Simulation summary

We ran PBEsol on MoRuP in P-62m, No. 189 (at the lattice parameters of ZrRuP) and found that its theoretical band gap Eg is 0.0 eV. In the lab, unstrained MoRuP (Pnma) shows a band gap of 0 eV (a metal, no gap).

When Sc2Pd2Ag in P4/mbm, No. 127 is calculated with r2SCAN, the theoretical band gap Eg is 0.0 eV.

We ran HSE06 on NbSn2S5Se in P3m1, No. 156 (-2.25% [11-20] uniaxial strain) and found that its theoretical band gap Eg is 0.0 eV.

We ran HSE06 on Cs2Li2SnBr6 in C2/m, No. 12 and found that its theoretical band gap Eg is 3.7 eV.

We ran HSE06 on Rb3Na2RhF9 in P-3m1, No. 164 and found that its theoretical band gap Eg is 1.7 eV.

We ran r2SCAN+U on CoAl2BO6 in Pnma, No. 62 and found that its theoretical band gap Eg is 1.7 eV.

When CuMgGeO4 in Imma, No. 74 is calculated with HSE06, the theoretical band gap Eg is 3.7 eV.

We ran HSE06 on ordered Cs0.5Rb1.5KAs in P3m1, No. 156 (at a pressure of 1 GPa) and found that its theoretical band gap Eg is 0.6 eV.